Calculations on tetragonal magnesium boron nitride [No. 123] with DFT-r2SCAN yield a net magnetic moment of 0.00 μB/atom.
Calculations on triclinic C$_8$H$_{16}$CuN$_8$Pt [No. 2] with r2SCAN+rVV10 yield a volume of 9.6 Å³/atom. In experiments on it, the volume is 10.41 Å³/atom (298 K, diffraction).
With r2SCAN+U, we obtain for rhombohedral NaIn$_2$PuBr$_6$ [No. 146] a field gradient Vzz (Na) of 0.166 ×10²¹ V/m², a field gradient's asymmetry (Na) of 0.31, a quadrupole coupling size (Na) of 0.417 MHz and a highest NQR line (Na) of 0.212 MHz.
Calculations on single-layer GaTe supported on In (101) with r2SCAN+rVV10 yield a unrelaxed work of separation of 0.337 J/m², a spacing of 3.41 Å, a work function of the contact of 3.90 eV and a change of vacuum level on adding the sheet of 0.0328 eV.
With r2SCAN with HSE06 band edges, we obtain for N on O's site in BaZnP2O7 [P-1] (site 2i at 0.27 0.63 0.09) an emission width at 300 K (electron capture at charge 0) of 0.88 eV.
With r2SCAN+U, we obtain for In3CrF6 [Fm-3m] a nearest neighbours (Cr–F) of 1.92 Å and a nearest neighbours (In–F) of 2.53 Å.
Calculations on trigonal La$_6$MnGe$_2$S$_{14}$ [No. 143] with DFT-r2SCAN yield an energy above hull of 0.0 meV/atom, a cohesive energy of 5.21 eV/atom and a density of 4.50 g/cm³.
With SCAN, we obtain for perovskite KMgF3 [Pm-3m] a formation energy of -3.62 eV/atom.
Calculations on a (0001)-oriented hexagonal BaPt$_5$ surface [No. 191] (outermost layer half a plane of BaPt$_2$, subsurface 3 Pt) with DFT-r2SCAN yield an outer atoms move out from slab middle (Ba) of -0.23 Å and an outer atoms move out from slab middle (Pt) of -0.10 Å.
With DFT-r2SCAN, we obtain for hexagonal SrPtAs [No. 194] a resistivity times mean free path along worst axis of 79.1 ×10⁻¹⁶ Ω m².
Calculations on triclinic CeCoCl$_6$ [No. 2] with r2SCAN+U+rVV10 shifted to the HSE06 gap yield a computed onset above band gap of 0.12 eV, an onset of direct absorption at 10 per μm of 3.01 eV, a direct absorption at 589 nm of 0.00 per μm and an efficiency of an ideal solar cell 0.5 μm thick by direct absorption of 8.6 %.
With DFT-r2SCAN, we obtain for tetragonal TiFe$_4$P$_2$ [No. 136] a Curie temperature of 691 K, a mean field temperature of 1310 K, a Curie Weiss temperature of 1310 K and a magnon bandwidth of 562 meV.
With DFT-r2SCAN, we obtain for tetragonal Cu$_5$ZnGa$_2$ [No. 139] a states at the Fermi level per eV per atom of its element (Cu 3d) of 0.091, a states at the Fermi level per eV per atom of its element (Zn 3d) of 0.010, a states at the Fermi level per eV per atom of its element (Ga 4s) of 0.089 and a states at the Fermi level per eV per atom of its element (Ga 4p) of 0.42.
Calculations on an I-for-Te substitution in rhombohedral InSiTe [No. 166] (in the growth that favours it most) with r2SCAN+rVV10 with HSE06 band edges yield a formation energy with Fermi level at valence band top (charge +1) of 0.19 eV, a formation energy with Fermi level at valence band top (charge 0) of 1.08 eV and a formation energy with Fermi level at valence band top (charge -1) of 2.31 eV.
With DFT-r2SCAN, we obtain for monoclinic FeTi$_4$S$_8$ [No. 12] a site moments (Fe) of 3.16 μB.
With DFT-HSE06, we obtain for rosiaite-type manganese antimonate an electronic permittivity of 3.68, a refractive index of 1.92, a birefringence of 0.163, a reflectance below the gap of 0.099 and an electronic polarisability of 12.4 Å³ per formula unit.
Calculations on tetragonal magnesium phosphide [No. 137] with r2SCAN+rVV10 yield a net magnetic moment of 0.00 μB/atom.
With r2SCAN+U, we obtain for La2NiTiO6 [R-3] an energy above hull of 7 meV/atom and a density of 6.59 g/cm³.
Calculations on rhombohedral SrIrGe$_2$ [No. 166] with HSE12s (remark: without LO-TO splitting) yield a highest zone-center phonon frequency of 203 cm-1.
With DFT-r2SCAN, we obtain for La3BiO6 [Ia-3] a density of 6.62 g/cm³, an energy above competing phases of 51 meV/atom and a cohesive energy of 6.17 eV/atom.
Calculations on the Li$_2$O (111)/CuInS$_2$ (101) heterojunction with r2SCAN+rVV10 with HSE06 band edges yield a valence offset (film less substrate) of -0.878 eV and a conduction offset (film less substrate) of 4.60 eV.
With DFT-r2SCAN, we obtain for trigonal Sc$_2$WO$_6$ [No. 150] (remark: signs depend on the cell's orientation) a second-harmonic coefficient (d11) of -1.19 pm/V.
With CHGNet 0.3.0+D3(BJ) (machine-learned potential), we obtain for triclinic Nb$_2$O$_2$IBr$_3$ [No. 1] (+2% uniaxial strain along [010]) a lowest optical phonon at the zone centre (negative if imaginary) of -26.56 cm⁻¹.
Calculations on orthorhombic barium uranate [No. 57] with DFT-r2SCAN yield a vibrational free energy (50 K) of 52 meV/atom, a vibrational free energy (100 K) of 49 meV/atom, a vibrational free energy (200 K) of 35 meV/atom, a vibrational free energy (298 K) of 12 meV/atom, a vibrational free energy (600 K) of -96 meV/atom and a vibrational free energy (1000 K) of -297 meV/atom.